Simulation summary

| compound | symmetry | system | method | remark | result | expt. |
|---|---|---|---|---|---|---|
| La3CuO4N | C2/m | - | r2SCAN | - | calculated direct band gap 0.88 eV | - |
| zircon-type thulium vanadate | - | - | HSE06 | 4f levels left out | calculated direct band gap 4.47 eV | band gap 3.7 eV (optical measurement) |
| KGd2NbO6 | C2/m | - | r2SCAN | - | calculated direct band gap 4.13 eV | - |
| Na5YO4 | Pbca | - | HSE06 | - | calculated direct band gap 3.88 eV; ρ 2.81 g/cc; energy relative to competing phases 45 meV/atom | - |
| Li2MnSiS4 | Pna21 | - | r2SCAN | - | calculated direct band gap 2.68 eV | - |
| Sr3Ga2N4 | Pnna | - | HSE06 | - | calculated direct band gap 2.82 eV | - |
| K2CdCl3F | Immm | - | HSE06 | - | calculated direct band gap 5.40 eV; calculated band-gap energy (incl. SOC) 5.06 eV | - |
| rubidium niobate | P4mm | - | HSEsol | - | calculated direct band gap 4.14 eV; calculated band-gap energy (incl. SOC) 3.10 eV; ρ 4.74 g/cc; energy relative to competing phases 29 meV/atom | - |
| silicon dioxide | P6322 | - | GW (G0W0@r²SCAN) | - | calculated direct band gap 9.49 eV; quasiparticle weight at the valence band maximum 0.83; quasiparticle residue at the bottom of the conduction band 0.89 | SiO2 (P42/mnm): optical gap 8.75 eV (single crystal, 290 K, optical absorption threshold) |
| Rb2GeBr2Cl4 | I4/mmm | - | HSE06 | - | calculated direct band gap 2.49 eV; calculated band-gap energy (incl. SOC) 2.38 eV; calculated minimum vertical band gap in the presence of SOC 2.38 eV | - |
| NaIn(SeO3)2 | Pnma | - | HSE06 | - | calculated direct band gap 4.97 eV; calculated band-gap energy (incl. SOC) 4.97 eV | - |
| rubidium calcium bromide | Pnma | - | HSE06 | - | calculated direct band gap 5.96 eV; calculated band-gap energy (incl. SOC) 5.79 eV; calculated minimum vertical band gap in the presence of SOC 5.79 eV | - |
| Tl2CdSnO6 | R3 | - | HSE06 | - | calculated direct band gap 1.16 eV; calculated band-gap energy (incl. SOC) 1.10 eV; calculated minimum vertical band gap in the presence of SOC 1.13 eV | - |
| Cs5KH6 | C2/m | - | HSE06 | - | calculated direct band gap 3.28 eV; calculated band-gap energy (incl. SOC) 3.28 eV | - |
| hexagonal YAlO3 | P63/mmc | - | vdW-DF-cx | - | calculated direct band gap 4.02 eV | - |
| C2H9Cl2N5 | P21/c | - | HSE06 | - | calculated direct band gap 5.13 eV; calculated band-gap energy (incl. SOC) 5.12 eV | - |
| potassium lanthanum sulfide | R-3m | - | HSE06 | - | calculated direct band gap 3.78 eV; calculated band-gap energy (incl. SOC) 3.44 eV | KLaS2 (R-3m): band gap 3.82 eV (doped, band edge in photoluminescence excitation) |
| Cs3Cu2I5 | Pnma | on the r2SCAN+rVV10 structure | CAM-B3LYP | - | calculated direct band gap 6.63 eV | optical gap 4.25 eV (as the lowest-energy peak, at 10 K, by photoluminescence excitation spectroscopy, on a single crystal) |
| potassium oxopentachlororhenate(V) | Pnma | - | HSE06 | - | calculated direct band gap 2.27 eV; calculated band-gap energy (incl. SOC) 2.25 eV; calculated minimum vertical band gap in the presence of SOC 2.25 eV | - |
| Ba2CuTeO6 | C2/m | on the r2SCAN structure | LC-ωPBE | - | calculated direct band gap 8.74 eV | - |
| Cm3Re2O10 | C2/m | - | HSE06 | - | calculated direct band gap 1.36 eV | - |
| molybdenite (molybdenum(IV) sulfide) | P63/mmc | - | r²SCAN+rVV10 | - | calculated direct band gap 1.78 eV | - |
| Sr3Y4O9 | R3 | - | HSE06 | - | calculated direct band gap 5.01 eV | - |
| Sr2Y2O5 | P21/m | - | r2SCAN | - | calculated direct band gap 3.96 eV | - |
| TlSmS2 | R-3m | - | HSE06 | 4f levels left out | calculated direct band gap 3.08 eV; calculated band-gap energy (incl. SOC) 2.18 eV; calculated minimum vertical band gap in the presence of SOC 3.06 eV | - |
| PbZn(SO4)2 | R-3 | - | HSE06 | - | calculated direct band gap 6.25 eV; calculated band-gap energy (incl. SOC) 5.34 eV; calculated minimum vertical band gap in the presence of SOC 5.52 eV | - |
| Ge5As2Te8 | P-3m1 | - | HSE06 | - | calculated direct band gap 0.36 eV | - |
| BaSr2Eu2Cl10 | I4/mmm | - | HSE06 | - | calculated direct band gap 3.67 eV | - |
| Ba2ZnBi2 | Ibam | - | HSE06 | - | calculated direct band gap 0.82 eV; calculated band-gap energy (incl. SOC) 0.00 eV | - |
| Cd(H2PO3)2·H2O | P-1 | - | HSE06 | - | calculated direct band gap 7.02 eV; calculated band-gap energy (incl. SOC) 6.98 eV | - |
| strontium indate | Fd-3m | - | HSE06 | - | calculated direct band gap 3.35 eV | SrIn2O4 (tunnel structure, Pnma): band gap 3.6 eV |
| CuMg2GaS4 | I-42m | - | HSE06 | - | calculated direct band gap 2.96 eV; calculated band-gap energy (incl. SOC) 2.94 eV | - |